## MgZrAl (#189)
r2SCAN meta-GGA results
imaginary dielectric function ε2 (interband only) at 3 eV: 13
imaginary dielectric function ε2 (interband only) at 5 eV: 8.6

## InBi (#129)
DFT (PBEsol) results
remark: doubtful: it relaxed to a cell whose proportions differ from the given one's by over 8%
volume: 29.3 Å3/atom
measured: volume = 29.88 Å³/atom (diffraction)

## barium hexafluorosilicate (10-10) grown on bismuth silicon oxide (100)
r2SCAN+rVV10 results
interfacial work of separation: 0.457 J/m2
shortest interatomic distance across the interface: 2.61 angstrom
dipole-induced potential shift at the interface: 0.325 eV

## RbCdInCl6 (#149)
DFT (PBEsol) results
G_Hill: 6.39 GPa
polycrystalline Young's modulus (Hill): 16.95 GPa
C11: 34.08 GPa
C12: 17.94 GPa
C13: 11.11 GPa

## Li5Pt2Si (#115)
r2SCAN meta-GGA results
width of the hyperbolic frequency range: 0.00 eV
average interband contribution to Im(ε) in the 800–2500 nm range: 41

## tungsten diselenide (0001) grown on barium stannate (100)
r2SCAN+rVV10 results
interfacial work of separation: 0.531 J/m2
shortest interatomic distance across the interface: 2.98 angstrom
dipole-induced potential shift at the interface: -0.574 eV

## Na3RuBr7 (Cm)
r2SCAN+rVV10 results
electric field gradient (EFG) Vzz at ruthenium nuclei: 18.9 ×10²¹ V/m²
(Vxx − Vyy)/Vzz at the Ru site: 0.22
Ru quadrupolar coupling constant CQ (absolute value): 210 MHz
highest Ru NQR frequency: 62.5 MHz

## Zn2OSe (#122)
r2SCAN with spin–orbit coupling results
remark: The undoped crystal's own electrons and holes change the coefficient by 10 μV/K or more up to 10¹⁸ per cm³ at 900 K, and the second set's often at heavier doping and lower temperature too. Those values hang on the gap, and on giving electrons and holes the same relaxation time. r2SCAN usually makes a gap too narrow. HSE06 gives these bands a gap of 1.80 eV
intrinsic Seebeck coefficient along the a axis at 900 K: -556 μV K⁻¹
thermopower S (undoped, c direction, 900 K): -468 μV K⁻¹